First-principles data

When Ca3Se2Te (space group P-3m1) (at a pressure of 2 GPa) is calculated with HSE06, the calculated minimum direct band gap is 3.177 eV.
We ran GW (G₀W₀@r2SCAN) on Mg3Cd3Se2Te4 (space group P3m1) (-1% (0001) biaxial strain) and found that its calculated minimum direct band gap is 2.002 eV.
We ran HSE06 on MgSnCl6 (space group P312) and found that its calculated minimum direct band gap is 3.163 eV.
We ran PBEsol on cubic CsPbCl3 (space group Pm-3m) (ε_[110] = +2%, uniaxial) and found that its calculated minimum direct band gap is 1.786 eV.
We ran HSE06 on CaB2Se4 (space group Cccm) and found that its calculated minimum direct band gap is 2.404 eV.
We ran HSE06 on K3LuH2F4 (space group C2/m) (lattice fixed to that of K3ScH2F4) and found that its calculated minimum direct band gap is 5.756 eV.
In the lab, unstrained Lu2Si2O7 (C2/m) shows an optical gap of 7.15 eV (10 K, exciton peak in synchrotron VUV luminescence excitation). We ran HSE06 on Lu2Si2O7 (space group C2/m) (+1.5% biaxial strain in the (100) plane) and found that its calculated minimum direct band gap is 6.500 eV.
When RbCuWO4 (space group I-4) (+3% biaxial strain in the (001) plane) is calculated with HSE06, the calculated minimum direct band gap is 3.516 eV, the elastic strain energy is 3.335 meV per atom and the average in-plane stress (σxx + σyy)/2 (tensile > 0) is 1.035 GPa.
When InGa3Al2Sb6 (space group Pmm2) is calculated with WC (remark: doubtful: the gap is so narrow that the bands may be crossed or inverted), the calculated minimum direct band gap is 0.139 eV.
Measurements on CdSe0.6Te0.4 (hexagonal, P63mc) find a band gap of 1.55 eV (film, optical absorption). When Cd5Se3Te2 (space group Imm2) (+0.8% biaxial strain in the (010) plane) is calculated with DD-r2SCANH+SOC, the calculated minimum direct band gap is 1.423 eV.
We ran r2SCAN on CsK3Au2Sb2 (space group Pm) (on the lattice of CsK3Au2As2) and found that its calculated minimum direct band gap is 1.222 eV.
When InAu2AsS4 (space group P1) is calculated with LDA+SOC, the calculated minimum direct band gap is 1.244 eV.
We ran HSE06 on Sn3GeSe4 (space group Cm) (at a pressure of 1 GPa) and found that its calculated minimum direct band gap is 1.224 eV.
Experimentally, CsBr (Pm-3m) has a band gap of 7.3 eV. When B2 CsBr is calculated with QSGW, the calculated minimum direct band gap is 7.543 eV.
We ran optB88-vdW on CsTaCl6 (space group R-3) and found that its calculated minimum direct band gap is 2.789 eV.
We ran HSE06 on InGaMgO4 (space group R3m) and found that its calculated minimum direct band gap is 3.910 eV.
In experiments on unstrained HfO2 (monoclinic, P21/c), the smallest direct gap is 5.61 eV (powder, 300 K, diffuse reflectance). When tetragonal HfO2 (-1.2% (100) biaxial strain) is calculated with HISS, the calculated minimum direct band gap is 7.187 eV, the elastic strain energy is 3.502 meV per atom and the average in-plane stress (σxx + σyy)/2 (tensile > 0) is -4.339 GPa.
We ran PBEsol on BeZn3Se4 (space group Pm) (+2.4% biaxial strain in the (010) plane) and found that its calculated minimum direct band gap is 1.418 eV.
In the lab, MgTiO3 (geikielite, R-3) shows a band gap of 3.7 eV. We ran HSE06 on MgTiO3 (space group Cmcm) and found that its calculated minimum direct band gap is 3.823 eV.
When Cs2SiCl6 (space group Fm-3m) is calculated with HSE06, the calculated minimum direct band gap is 4.734 eV.
We ran PBEsol+D3(BJ) on antifluorite Mg2C (ε_[111] = -2%, uniaxial) and found that its calculated minimum direct band gap is 1.685 eV.
In the lab, unstrained V2O5 (Pmmn) shows a smallest direct gap of 2.3 eV (powder, diffuse reflectance). When high-pressure delta-V2O5 (+1.5% (010) biaxial strain) is calculated with HSE06, the calculated minimum direct band gap is 2.807 eV.
As measured, unstrained CuAlS2 (I-42d) has a band gap of 3.5 eV (optical absorption and thermoreflectance). We ran PBEsol on chalcopyrite CuAlS2 (space group I-42d) (-1% (001) biaxial strain) and found that its calculated minimum direct band gap is 1.817 eV.
When BaLuO6I (space group P312) (+3% (0001) biaxial strain) is calculated with DD-r2SCANH+SOC, the calculated minimum direct band gap is 5.645 eV.